| Crystal | Space group | Case | Method | Remark | Result | observed |
|---|---|---|---|---|---|---|
| AgSn2Sb3 (001) | Cc, #9 | 3 Sb termination above 2 Sn | r²SCAN+rVV10 | - | work function 4.9 eV | - |
| NiAu6Zn5 | Immm, #71 | - | r2SCAN | - | optical reflectivity R at 450 nm 63 %; optical reflectivity R at 550 nm 73 %; optical reflectivity R at 633 nm 79 %; optical reflectivity R at 650 nm 79 % | - |
| V6InSn | Pm-3, #200 | - | r2SCAN | - | formation energy per atom -0.1 eV/atom | - |
| Sr6In2Ga | Fmmm, #69 | - | r2SCAN | - | theoretical VBM–CBM gap 0.0 eV | - |
| silver aluminate (AgAlO2) | I-42d, #122 | - | HSE06 | doubtful: it includes the strain energy of another functional's geometry | formation energy per atom -2.0 eV/atom | - |
| CaF2(110)/Sr3V2O8(01-12) | - | - | r²SCAN+rVV10 with HSE06 band edges | - | VBM of CaF2 relative to Sr3V2O8 -2.46 eV; CBM of CaF2 relative to Sr3V2O8 1.80 eV | - |
| C16H30Al2N2O2 | P-1, #2 | - | r²SCAN+rVV10 | - | bulk elastic modulus 12 GPa | - |
| BaLa2Ni4Ga2 | C2/m, #12 | - | r2SCAN | - | Vzz(Ba) -19.7 ×10²¹ V/m²; EFG asymmetry (Ba) 0.26; absolute value of eQV_zz/h at the barium nucleus 112 MHz; Ba NQR frequency ν_NQR (highest line) 56.8 MHz; Vzz(La) 9.54 ×10²¹ V/m²; EFG asymmetry (La) 0.68 | - |
| Mg2CuAu | Fm-3m, #225 | - | r2SCAN | - | interband contribution to ε2 at 0.5 eV 27; interband contribution to ε2 at 0.75 eV 13; interband contribution to ε2 at 1 eV 19; interband contribution to ε2 at 1.25 eV 27; interband contribution to ε2 at 1.5 eV 20; interband contribution to ε2 at 2 eV 23 | - |
| ZnMoO4 | P21/c | -0.5% biaxial strain in the (001) plane | PET-OMAD-S (machine-learned potential) | - | energy difference ΔE with respect to the unstrained lattice 0.046 meV/atom; half-trace of the in-plane stress tensor (compression negative) -0.068 GPa | - |
| LiZn(CO3)(OH) | Pmn21, #31 | Cl replacing O (Cl_O), 2a (0, 0.53, 0.94) | HSE06 | - | E(1+/1-) - E_VBM 4.47 eV; E_CBM - E(1+/1-) 1.46 eV | - |
| Fm-3m Au(111) on F-43m NbRuSb(110) | - | - | r²SCAN+rVV10 | this method failed a lab check: work of separation | interfacial work of separation 2.65 J m-2 | - |
| RuIrGe2 | Pmc21 | - | r2SCAN | - | lightness (L*) 73; a* (CIELAB colour) 0.00; b* value -2; CIELAB chroma C* 2 | - |
| Sr(111) bonded to Ni2Si(100) | - | - | r²SCAN+rVV10 | - | interfacial work of separation 2.63 J m-2; contact angle θ 0 °; metal–substrate distance 1.92 angstrom | - |
| MnNiIrAl | F-43m, #216 | - | r²SCAN with spin–orbit coupling | - | spin magnetization 1.10 T | - |
| CeZnSbO | P4/nmm, #129 | - | HSE06 | - | theoretical VBM–CBM gap 0.6 eV | - |
| Magnéli phase tetravanadium heptoxide | - | - | HSE06 | - | spin magnetic moment of V 1.48 Bohr magnetons | - |
| NiPt3 | Pmm2, #25 | - | r2SCAN | - | Re(ε) at 633 nm -17; Im(ε) at 633 nm 21 | - |
| MgIn2 | I4/mmm, #139 | - | r2SCAN | without LO-TO splitting | top zone-centre optical mode 187 1/cm | - |
| Ba2Ga6SiGe | Aem2 | 2 + 2 superlattice | PBEsol | - | theoretical VBM–CBM gap 0.0 eV | - |
| neodymium tantalate (NdTaO4) | P21/c, #14 | - | r2SCAN | - | shear modulus of elasticity 50.2 GPa; Young's modulus (Y) 136 GPa; negative ratio of transverse to axial strain 0.35; density 8.13 g/cc; incompressibility K 149 GPa; AU 6.2 | - |
| NiPdGaF6 | C2/c | at 300 K | r²SCAN+U | - | a-axis κph within one 100 nm crystallite 3.0 W m⁻¹ K⁻¹; phonon thermal conductivity in the b direction inside one 100 nm grain 3.2 W m⁻¹ K⁻¹; intragranular κ_lat along the c axis (grain size 100 nm) 1.2 W m⁻¹ K⁻¹ | - |
| Mg3AuZn2 | P4/mmm, #123 | - | r2SCAN | - | formation energy per atom -0.3 eV/atom | - |
| lanthanum tritelluride (LaTe3) | Cmcm, #63 | - | PBE | - | P-wave velocity 2.27 km/s; shear sound velocity 1.31 km/s; characteristic Debye temperature Θ 85.8 K | Debye temperature 180 K (from the low-temperature heat capacity, on a single crystal) |
| Sc2RhGe | P21/m, #11 | - | r2SCAN | - | Vzz(Rh) 9.70 ×10²¹ V/m²; EFG asymmetry (Rh) 0.57; Vzz(Ge) 12.2 ×10²¹ V/m²; EFG asymmetry (Ge) 0.16; absolute value of eQV_zz/h at the germanium nucleus 58.0 MHz; Ge NQR frequency ν_NQR (highest line) 9.65 MHz | - |
| Nb4NiPt | P4mm | - | r2SCAN | - | density of electronic states g(E) within roughly 0.4 eV on either side of the Fermi level 0.836 states/eV per atom; polycrystalline shear modulus in the Voigt-Reuss-Hill approximation 56.82 GPa; E_VRH 155.6 GPa; ΔH_mix relative to Nb2Pt (P4/nmm) and Nb2Ni (P4/nmm) -9.044 meV/atom; polycrystalline Poisson's ratio ν (Hill average) 0.369; aggregate compressional wave velocity VP 5.090 km/s | - |
| low cristobalite (silica) | - | - | HSE06+BSE | - | EB of the lowest-lying direct exciton 1.375 eV; RI at 589 nm (incl. excitons) 1.565 | refractive index 1.484 (α-cristobalite, at 589.2 nm); SiO2 (α-quartz, P3121): exciton binding energy 0.6 eV (single crystal, approximate, absorption edge minus first exciton peak) |
| Ag2SiS3 | Cc, #9 | - | r2SCAN | signs depend on the cell's orientation | d11 coefficient -10.1 pC/N; d12 coefficient 5.3 pC/N; d13 coefficient 3.5 pC/N; d15 coefficient -2.3 pC/N; d24 coefficient -11.2 pC/N; d26 coefficient 29.8 pC/N | - |
| C12H9ClMnN8 | P-1 | - | r²SCAN+rVV10 | - | C–H nearest-neighbor distance 1.08 angstrom; N–N nearest-neighbor distance 1.16 angstrom; C–N nearest-neighbor distance 1.29 angstrom; C–C nearest-neighbor distance 1.38 angstrom; C–Cl nearest-neighbor distance 1.73 angstrom; Mn–N nearest-neighbor distance 2.16 angstrom | - |
| LaBePuN3 | P-1 | - | r2SCAN | - | formation energy per atom -1.4 eV/atom | - |
| BaTeS2O8 | C2/m, #12 | - | r2SCAN | - | S 3p orbital occupancy per atom 1.2; occupied S 3p band centre relative to the VBM -7.95 eV; O 2p orbital occupancy per atom 4.8; occupied O 2p band centre relative to the VBM -4.76 eV | - |
| wurtzite zinc oxide | - | Sb replacing Zn (Sb_Zn) | HSE06 | further charges may be stable | E(3+/2+) - E_VBM 1.13 eV; E_CBM - E(3+/2+) 1.40 eV; E(2+/1+) - E_VBM 1.37 eV; E_CBM - E(2+/1+) 1.16 eV; E_CBM - E(1+/0) 0.03 eV | - |